Simulation summary

* MgNi2F6 (P-31m, #162): r2SCAN+U mean atomic volume 10.8 Å³ per atom
* magnesium aluminate (R3m, #160): r²SCAN mean atomic volume 9.4 Å³ per atom; vs observed: MgAl2O4 (Fd-3m): volume 9.42 Å³/atom (diffraction)